First-principles data

With HSE06 hybrid DFT, we obtain for NaCuS (space group P63/mmc) an a-axis lattice constant of 3.940 Å, a unit cell dimension c of 8.054 Å, a density ρ of 3.638 g/cm^3, an average nearest-neighbor distance ⟨d_NN⟩ of 2.529 Å and a mean separation ⟨d⟩ between sodium and its 12 closest neighbors of 3.038 Å. Calculations on AgIn4Y5 (space group P4/mmm) with r2SCAN meta-GGA yield an a-axis lattice constant of 3.585 Å, a unit cell dimension c of 20.18 Å, a density ρ of 6.475 g/cm^3 and an average nearest-neighbor distance ⟨d_NN⟩ of 3.224 Å. Calculations on n = 2 Ruddlesden–Popper O7Sr3Ti2 with r2SCAN+D3 yield an a-axis lattice constant of 3.889 Å and a unit cell dimension c of 20.273 Å. When O7Sr3Ti2 (I4/mmm) is measured, a = 3.9, c = 20.38 Å (O7Sr3Ti2 type). Calculations on AlGa2InP4 (space group Pmm2) with r2SCAN meta-GGA yield an a-axis lattice constant of 3.930 Å, a b lattice parameter of 3.935 Å, a unit cell dimension c of 11.18 Å, a density ρ of 3.891 g/cm^3 and an average nearest-neighbor distance ⟨d_NN⟩ of 2.393 Å. Calculations on chlorine at the selenium position (Cl_Se) (site 1 of 3) in selenium monosulfide (space group P1) (1 in 12) with rVV10 yield an a-axis lattice constant of 4.307 Å, a b lattice parameter of 4.160 Å, a unit cell dimension c of 9.718 Å, an average distance from the impurity site to the 2 nearest atoms of 2.720 Å and a change in average atomic volume of 1.016 %. With DFT (PBEsol), we obtain for Gd substituting for Ti in BaTiO3 (space group Amm2) (1 in 8) an a-axis lattice constant of 3.997 Å, a b lattice parameter of 5.746 Å, a unit cell dimension c of 5.777 Å, an average distance from the impurity site to the 6 nearest atoms of 2.197 Å and a change in average atomic volume of 4.568 %. Calculations on lead at the titanium position (Pb_Ti) (site 1 of 7) in C6N2Ti7W (space group Pm) (1 in 14) with r2SCAN meta-GGA yield an a-axis lattice constant of 5.323 Å, a b lattice parameter of 3.068 Å, a unit cell dimension c of 10.24 Å, an average distance from the impurity site to the 6 nearest atoms of 2.298 Å and a change in average atomic volume of 3.188 %. With r2SCAN meta-GGA, we obtain for NbV4Rh5 (space group P4/mmm) an a-axis lattice constant of 2.750 Å, a unit cell dimension c of 18.35 Å, a density ρ of 9.705 g/cm^3 and an average nearest-neighbor distance ⟨d_NN⟩ of 2.640 Å. With r2SCAN meta-GGA, we obtain for Ta6SbAs8P3 (space group Cm) (middle pair) an a-axis lattice constant of 9.355 Å, a b lattice parameter of 10.27 Å, a unit cell dimension c of 13.47 Å and a d_min(Sb–Sb) of 3.842 Å. With DFT (PBEsol), we obtain for cadmium at the germanium position (Cd_Ge) in inverse Heusler CoFe2Ge (1 in 8) an a-axis lattice constant of 5.657 Å, an average distance from the impurity site to the 8 nearest atoms of 2.542 Å and a change in average atomic volume of 1.554 %. Calculations on scandium at the ruthenium position (Sc_Ru) in B2 ruthenium monoaluminide (space group Pm-3m) (1 in 16) with r2SCAN meta-GGA yield an a-axis lattice constant of 3.003 Å, an average distance from the impurity site to the 8 nearest atoms of 2.750 Å and a change in average atomic volume of 2.081 %. With HSE06+D3, we obtain for C14H18Ag2Cl4N2 (space group C2/m) (-3% biaxial strain in the (001) plane) an a-axis lattice constant of 17.22 Å, a b lattice parameter of 6.598 Å, a unit cell dimension c of 8.252 Å, a density ρ of 2.149 g/cm^3, an average nearest-neighbor distance ⟨d_NN⟩ of 1.301 Å and a minimum first-shell distance around N of 1.344 Å. With DFT (PBEsol), we obtain for cadmium at the silicon position (Cd_Si) in Fe2MnSi (space group Fm-3m) (1 in 8) an a-axis lattice constant of 5.558 Å, an average distance from the impurity site to the 8 nearest atoms of 2.546 Å and a change in average atomic volume of 2.120 %. With vdW-DF3-opt2, we obtain for BiCdClO2 (space group P2_1/m) an a-axis lattice constant of 6.089 Å, a b lattice parameter of 4.184 Å, a unit cell dimension c of 7.576 Å and a lattice angle β of 100.62 degrees. Experimentally, it has a = 7.588, b = 4.14, c = 6.059 Å (293 K, powder X-ray diffraction, on the paper's own axes). With r2SCAN meta-GGA, we obtain for CdMg4O6Zn (space group P-3m1) (-0.8% uniaxial strain along [0001]) an a-axis lattice constant of 3.038 Å, a unit cell dimension c of 14.90 Å, a density ρ of 5.171 g/cm^3, an average nearest-neighbor distance ⟨d_NN⟩ of 2.125 Å, a minimum first-shell distance around Cd of 2.320 Å and a largest Cd–ligand distance in the first coordination shell of 2.320 Å. With r2SCAN+D3, we obtain for α-As2Te3 (space group C2/m) an a-axis lattice constant of 14.595 Å, a b lattice parameter of 4.018 Å, a unit cell dimension c of 9.989 Å and a lattice angle β of 94.86 degrees. Measurements on it find a = 14.342, b = 4.016, c = 9.89 Å (300 K, powder X-ray diffraction, on the paper's own axes). With r2SCAN meta-GGA, we obtain for Al4As3N (space group Amm2) an a-axis lattice constant of 3.783 Å, a b lattice parameter of 7.604 Å, a unit cell dimension c of 10.66 Å, a density ρ of 3.754 g/cm^3, an average nearest-neighbor distance ⟨d_NN⟩ of 2.189 Å and a minimum first-shell distance around N of 1.972 Å. With r2SCAN meta-GGA, we obtain for BaSn2Te4Tl2 (space group C2/m) an a-axis lattice constant of 18.57 Å, a b lattice parameter of 4.485 Å, a unit cell dimension c of 9.029 Å, a density ρ of 6.431 g/cm^3, an average nearest-neighbor distance ⟨d_NN⟩ of 3.090 Å and a conventional-cell β of 117.3 degrees. Calculations on GeMgO6Y2 (space group R-3) with DFT (PBEsol) yield an a-axis lattice constant of 5.425 Å, a unit cell dimension c of 12.87 Å, a density ρ of 5.632 g/cm^3 and an average nearest-neighbor distance ⟨d_NN⟩ of 1.970 Å. Calculations on tungsten tetraboride (space group P6_3/mmc) with optB88-vdW yield an a-axis lattice constant of 2.963 Å and a unit cell dimension c of 11.003 Å. With HSE06 hybrid DFT, we obtain for CsICl6 (space group R-3m) an a-axis lattice constant of 10.39 Å, a unit cell dimension c of 9.106 Å, a density ρ of 2.765 g/cm^3, an average nearest-neighbor distance ⟨d_NN⟩ of 2.627 Å and a minimum interatomic distance of 2.476 Å. With r2SCAN meta-GGA, we obtain for iron at the zinc position (Fe_Zn) (site 1 of 2) in Cd3MgO6Zn2 (space group Pm) (1 in 4) an a-axis lattice constant of 5.871 Å, a b lattice parameter of 3.370 Å, a unit cell dimension c of 8.473 Å, an average distance from the impurity site to the 4 nearest atoms of 1.939 Å and a change in average atomic volume of 0.448 %. With r2SCAN meta-GGA, we obtain for Ge3Si5Sn2 (space group Imm2) an a-axis lattice constant of 4.046 Å, a b lattice parameter of 4.049 Å and a unit cell dimension c of 28.79 Å. With r2SCAN meta-GGA, we obtain for glaserite-type K3Mo2NaO8 (space group P-3m1) an a-axis lattice constant of 5.996 Å, a unit cell dimension c of 7.618 Å, a density ρ of 3.221 g/cm^3, an average nearest-neighbor distance ⟨d_NN⟩ of 2.000 Å and a mean separation ⟨d⟩ between molybdenum and its 4 closest neighbors of 1.768 Å. With DFT (PBEsol), we obtain for Co2Pt (space group Cmcm) (-3.6% uniaxial strain along [100]) an a-axis lattice constant of 7.572 Å, a b lattice parameter of 4.525 Å, a unit cell dimension c of 4.189 Å, a density ρ of 14.48 g/cm^3, an average nearest-neighbor distance ⟨d_NN⟩ of 2.502 Å and a minimum first-shell distance around Co of 2.502 Å. Calculations on Ag3Ba2Bi4Y (space group P-4m2) with r2SCAN meta-GGA yield an a-axis lattice constant of 5.028 Å and a unit cell dimension c of 12.38 Å. Calculations on C5HfNb2Si2 (space group R3m) with r2SCAN meta-GGA yield an a-axis lattice constant of 3.289 Å, a unit cell dimension c of 41.69 Å, a density ρ of 6.128 g/cm^3 and an average nearest-neighbor distance ⟨d_NN⟩ of 1.976 Å. With vdW-DF-cx, we obtain for L12 CrPt3 an a-axis lattice constant of 3.873 Å. In experiments on CrPt3 (Pm-3m), a = 3.873 Å (diffraction). Calculations on bromine at the tellurium position (Br_Te) in Li8N2Te (space group I4_1md) (1 in 4) with r2SCAN meta-GGA yield an a-axis lattice constant of 7.162 Å, a unit cell dimension c of 10.34 Å, an average distance from the impurity site to the 12 nearest atoms of 3.025 Å and a change in average atomic volume of 1.332 %. With r2SCAN+D3(BJ), we obtain for N6Zn (space group P2_1/c) (+0.5% biaxial strain in the (100) plane) an a-axis lattice constant of 3.436 Å, a b lattice parameter of 16.19 Å, a unit cell dimension c of 7.346 Å, a density ρ of 2.615 g/cm^3, an average nearest-neighbor distance ⟨d_NN⟩ of 1.278 Å and a minimum first-shell distance around Zn of 1.976 Å. In experiments on N6Zn (P21/c), a = 3.459, b = 16.261 Å (experimental cell quoted from ICSD 430428, on the paper's own axes). Calculations on AuBi3O6 (space group P2/m) with DFT (PBEsol) yield an a-axis lattice constant of 3.941 Å, a b lattice parameter of 5.651 Å, a unit cell dimension c of 6.957 Å, a density ρ of 10.02 g/cm^3, an average nearest-neighbor distance ⟨d_NN⟩ of 2.141 Å and a conventional-cell β of 100.2 degrees. Calculations on lead at the gold position (Pb_Au) in Au2Nb3 (space group I4/mmm) (1 in 10) with DFT (PBEsol) yield an a-axis lattice constant of 3.388 Å, a unit cell dimension c of 15.26 Å, an average distance from the impurity site to the 14 nearest atoms of 3.078 Å and a change in average atomic volume of 1.536 %.